Researchers measured TiH2 (fcc, Fm-3m, Z = 4, made under electron beam, 0.4 Mrad/s, X-ray diffraction) and found that its unit cell volume is 88 Å³.
When Pt5InAs (P4/mmm, 7 atoms per cell, powder XRD) is measured, the unit cell volume is 113 Å³.
When TiSe (NiAs type, P63/mmc, 4 atoms per cell, 298 K) is measured, the unit cell volume is 69 Å³.
When LiGaO2 (α, trigonal, R-3m, hexagonal axes, 12 atoms per cell) is measured, the unit cell volume is 106 Å³.
When Sr3ScNiO6 (R-3c, hexagonal axes, Z = 6, powder XRD) is measured, the unit cell volume is 877 Å³.
Researchers measured CsYSe2O6 (Pa-3, Z = 4, 298 K, diffraction) and found that its unit cell volume is 684 Å³.
Researchers measured Cs3CuTeS9 (Cmce, 112 atoms per cell, diffraction) and found that its unit cell volume is 3320 Å³.
When Cs4MnAs2S8 (P-1, Z = 2, 293 K, diffraction) is measured, the unit cell volume is 966 Å³.
When CaC4O11N3H9Cl2 (P-1, 60 atoms per cell, 296 K, diffraction) is measured, the unit cell volume is 655 Å³.
When Rh7B3 (Th7Fe3 type, P63mc, 20 atoms per cell) is measured, the unit cell volume is 231 Å³.
When MnRh (Pm-3m, Z = 1, diffraction) is measured, the unit cell volume is 28 Å³.
Researchers measured Ar (fcc, Fm-3m, 4 atoms per cell, higher-temperature entry of two) and found that its unit cell volume is 164 Å³.
When NiZn (CsCl type, Pm-3m, 2 atoms per cell) is measured, the unit cell volume is 25 Å³.
When PtO2 (P63mc, Z = 2, powder) is measured, the unit cell volume is 69 Å³.
Researchers measured HoB6 (cubic, CsCl type, Pm-3m, Z = 1) and found that its unit cell volume is 69 Å³.
When LuPO4 (xenotime, I41/amd, Z = 4) is measured, the unit cell volume is 274 Å³.
Researchers measured CuRhO2 (R-3m, hexagonal axes, 12 atoms per cell, powder X-ray diffraction at room temperature) and found that its unit cell volume is 141 Å³.
Researchers measured ZnSnP2 (chalcopyrite, I-42d, 16 atoms per cell, 298 K) and found that its unit cell volume is 361 Å³.
Researchers measured K2BaS12O12 (P2/c, 54 atoms per cell, diffraction) and found that its unit cell volume is 1060 Å³.
When TaNi2 (I4/mmm, 6 atoms per cell, diffraction) is measured, the unit cell volume is 79 Å³.
Researchers measured Ga10GePb3O20 (C2/m, Z = 2, diffraction) and found that its unit cell volume is 881 Å³.
Researchers measured BaLiF3 (Pm-3m, 5 atoms per cell) and found that its unit cell volume is 64 Å³.
Researchers measured YCo5 (CaCu5 type, P6/mmm, Z = 1) and found that its unit cell volume is 83 Å³.
Researchers measured YbO (rock salt, Fm-3m, Z = 4, phase prepared at high pressure) and found that its unit cell volume is 116 Å³.
When Er3Ni7B2 (P63/mmc, Z = 2, diffraction) is measured, the unit cell volume is 315 Å³.
When ZnTe (zinc blende, F-43m, 8 atoms per cell) is measured, the unit cell volume is 226 Å³.
Researchers measured TbRe2 (MgZn2 type (C14), P63/mmc, Z = 4) and found that its unit cell volume is 222 Å³.
Researchers measured HgTe (zincblende, F-43m, Z = 4) and found that its unit cell volume is 272 Å³.
Researchers measured PtSe2 (trigonal, C6, P-3m1, 3 atoms per cell) and found that its unit cell volume is 61 Å³.
When MnTa3S6 (ordered 2s-NbS2 superstructure, P6322, Z = 2, X-ray powder diffraction) is measured, the unit cell volume is 364 Å³.
Researchers measured FeCuPO5 (Pnma, Z = 4, diffraction) and found that its unit cell volume is 345 Å³.
Researchers measured Ba5Er8Zn4O21 (I4/m, Z = 2, diffraction) and found that its unit cell volume is 1070 Å³.